First-principles data

| compound | space group | system | functional | remark | result | measured |
|---|---|---|---|---|---|---|
| CoNiZn6 | I4/mmm | - | r2SCAN | - | partial DOS of Co 3d states at E$_F$ per eV and Co atom 0.54; partial DOS of Ni 3d states at E$_F$ per eV and Ni atom 0.35; partial DOS of Zn 3d states at E$_F$ per eV and Zn atom 0.008 | - |
| α-BiNbO$_4$ (010)/cubic magnesium aluminate (111) junction | - | - | r²SCAN+rVV10 | - | W$_{sep}$ 2.72 J m⁻²; closest atomic contact across the interface 1.69 Å; interface dipole Δ 1.39 eV | - |
| Ca$_3$PaZr$_2$P$_6$ | C2/m | - | r2SCAN | - | atomic volume 22 Å³ per atom | - |
| Ti$_5$MoIr$_4$ | P4/mmm | - | r2SCAN | - | λ at the reflectance dip 440 nm; R at the reflectance dip 50 % | - |
| TiMo$_3$C$_2$N$_2$ | P3m1 | - | PBEsol+DMFT | - | maximum long-time d-shell magnetic moment in the paramagnetic phase 0.196 Bohr magnetons; maximum instantaneous local moment of a d shell 1.729 Bohr magnetons | - |
| AcO | P-3m1 | - | r²SCAN+rVV10 | - | atomic volume 23 Å³ per atom | - |
| Cu$_3$AsSe$_4$ | P-43m | - | r2SCAN | - | absorption cross section per particle volume (C$_{abs}$/V) for a small sphere immersed in water, 400 to 700 nm 16 μm²/μm³; absorption cross section per particle volume (C$_{abs}$/V) for a small sphere immersed in water, 700 to 1350 nm 11 μm²/μm³ | - |
| Mg$_2$VCo$_5$B$_2$ | P4/mbm | - | r2SCAN | - | mean Mg Bader volume 4.9 Å3; mean V Bader volume 9.9 Å3; mean Co Bader volume 13.7 Å3; mean B Bader volume 8.5 Å3 | - |
| Kr | P63/mmc | - | CHGNet 0.3.0+D3(BJ) (machine-learned potential) | - | atomic volume 55 Å³ per atom | - |
| SnTe2 | I4/mmm | - | HSE06 | - | calculated bandgap 0.0 eV | - |
| Hg2PoSe | P2/m | (111) surface | r²SCAN+rVV10 | - | surface energy 0.2 J m⁻² | - |
| Hf$_2$AuP | R-3m | - | r2SCAN | - | shear modulus μ 62.7 GPa; modulus of elasticity 164 GPa; lateral contraction ratio ν 0.31; ρ 12.6 g/cm^3; bulk modulus B 142 GPa; universal anisotropy index A^U 1.7 | - |
| In$_2$O$_3$ (indium sesquioxide) | Pnma | - | HSE06 | - | calculated direct gap E$_g$^dir 1.74 eV; calculated electronic band gap E$_g$ with SOC included 1.68 eV | In2O3 (Ia-3): band gap 2.8 eV (indirect); In2O3 (cubic bixbyite, Ia-3): band gap 2.7 eV (single crystal, photoemission) |
| EuZn$_7$Ni$_8$(CN)$_{32}$ | C2 | - | HSE06 | - | calculated bandgap 2.0 eV | - |
| NaTe | P-1 | - | PBEsol | - | atomic volume 34 Å³ per atom | - |
| AsSBr | P21/c | at 300 K | r²SCAN+rVV10 | - | lattice heat conductivity 1.0 W/m·K; isotopically pure lattice thermal conductivity 1.0 W/m·K; phonon thermal conductivity for a grain size of 100 nm 0.86 W/m·K; thermal diffusivity α (lattice only) 0.68 mm²/s; isochoric volumetric heat capacity 1.48 MJ/(m³ K); heat-capacity-weighted mean anharmonic linewidth relative to frequency (%) 2.0 | - |
| SrFeOS | P21/m | - | r²SCAN shifted to the HSE06 gap | - | direct absorption edge (α = 1 μm⁻¹) 2.88 eV; calculated absorption onset relative to the band gap 0.23 eV; direct absorption edge (α = 10 μm⁻¹) 2.96 eV; coefficient of direct absorption for 589 nm light 0.00 per μm; ideal solar cell efficiency for a 0.5 μm thick absorber with direct absorption only 5.2 % | - |
| Mn$_2$RhPt$_5$ | Pbam | - | r2SCAN | - | atomic volume 15 Å³ per atom | - |
| Sb_(Ge,Si) at the NiSi$_{0.5}$Ge$_{0.5}$(010)/Si$_{0.5}$Ge$_{0.5}$(001) interface | - | impurity sheet density 1.62×10¹⁴ cm⁻² | HSE06 | an idealized interface; the same calculation in r2SCAN failed its lab check | Schottky barrier height change for electrons relative to the clean interface -0.23 eV | - |
| PbHgO | P4/nmm | - | r²SCAN+rVV10 | - | ε$_2$ at 3 eV excluding the intraband (Drude) term 20; ε$_2$ at 5 eV excluding the intraband (Drude) term 4.6 | - |
| Sc$_2$Co$_5$NiB$_2$ | P4/mbm | - | r2SCAN | - | average Bader charge of Sc 1.53 e; average Bader charge of Co -0.31 e; average Bader charge of Ni -0.28 e; average Bader charge of B -0.62 e | - |
| ZrCoSi | Pnma | - | r2SCAN | the magnetic order is undecided | maximum on-site magnetic moment 0.84 Bohr magnetons; magnetisation μ$_{0M}$ 0.21 T; magnitude of the spin polarisation P at the Fermi energy 15 %; FM stabilisation energy against the most favourable competing order 1 meV per magnetic atom | - |
| half-Heusler niobium iron antimonide | - | - | r2SCAN | - | elastic modulus c$_{11}$ 342 GPa; elastic modulus c$_{12}$ 97.6 GPa; elastic modulus c$_{44}$ 71.8 GPa | - |
| rock-salt terbium monotelluride (100)/δ-Ni$_2$Si (001) junction | - | - | r²SCAN+rVV10 | - | W$_{sep}$ 1.93 J m⁻²; closest atomic contact across the interface 2.57 Å; work function difference (film minus the substrate) -1.29 eV | - |